Computed values

[r²SCAN] amorphous CoTaP (atomic ratio Co:Ta:P = 72:13:15) (remark: a learned potential made the glass): density = 10.016 g/cm³, mean coordination = 12.08, mean bond length = 2.543 Å, formation energy = -0.119 eV/atom
[r²SCAN] Sr3Cu2Ga4 (C2/m, no. 12): elastic constant (C46) = -8.5 GPa
[r²SCAN] RhGeSe (P2_1, no. 4): distance to the next valence band = 0.19 eV
[r²SCAN+rVV10] C9H9Cl3 (P-1): bulk over shear modulus = 2.56, longitudinal sound speed = 3.46 km/s, transverse sound speed = 1.75 km/s, mean sound speed = 1.96 km/s, Debye temperature = 267 K, minimum lattice thermal conductivity = 0.81 W/(m K)
[r²SCAN] Co (Im-3m, no. 229): volume = 11.0 Å³ per atom; vs experiment: Co (Fm-3m): volume = 11.13 Å³/atom (diffraction)
[v2-sregTM] Fe4Pt3Mn (Pmmm, no. 47): magnetic moment = 2.05 μB per atom
[r²SCAN+rVV10] interface between Au(001) and B-terminated rhenium diboride-structured ReB2(0001): work of separation = 1.66 J/m², work of adhesion (at most twice the metal's surface energy) = 1.66 J/m², contact angle = 79 degrees, spacing = 2.15 Å
[r²SCAN] Sc4Ti3O12 (P-1, no. 2): mean Bader charge (Sc) = 2.11 e, mean Bader charge (Ti) = 2.34 e, mean Bader charge (O) = -1.29 e
[HSE06+D3] K2Hg(CN)4 (Fd-3m): calculated band gap = 7.48 eV
[DD-RSH-CAM] MgCd2Se2S (Cmc2_1, no. 36), vacancy on the Se sublattice: transition level above valence band (+2/0) = 1.87 eV, transition level below conduction band (+2/0) = 1.27 eV
[r²SCAN+rVV10] HgZnTe2 (I-42d), at 300 K: cubic forces at classical thermal displacements percent of harmonic = 24, four phonon percent of heat carrying phonons scattering = 31, tunnelling percent of conductivity = 8
[r²SCAN with HSE06 band edges] Sr2ZnMoO6 (I4/m, no. 87), F atom occupying an O lattice site, site 8h at 0.22 0.3 0, in the growth that favours it most (remark: further charges may be stable): formation energy with Fermi level at valence band top (charge +1) = -2.47 eV, formation energy with Fermi level at valence band top (charge 0) = 0.57 eV
[GGA-PBEsol] Rb4F3Br (Pmmm): calculated smallest direct gap = 4.445 eV
[r²SCAN with spin–orbit coupling] VFe4Pt5 (P4/mmm, no. 123): magnetic anisotropy constant = 7.08 MJ/m³
[B3PW91] SnSiC4N8 (P-43m, no. 215): onset of strong absorption (10 per μm) = 6.540 eV, reflectance at 589 nm = 4.399 %, refractive index at 589 nm = 1.531, extinction coefficient at 589 nm = 0.000, refractive index at 193 nm = 2.297, extinction coefficient at 193 nm = 0.029
[DFT-LDA] Sn3Si3CGe5 (Cm), As substituting for Ge (site 1 of 5), 1 in 15: density of states within about 0.4 eV of the Fermi level = 0.150 states/eV per atom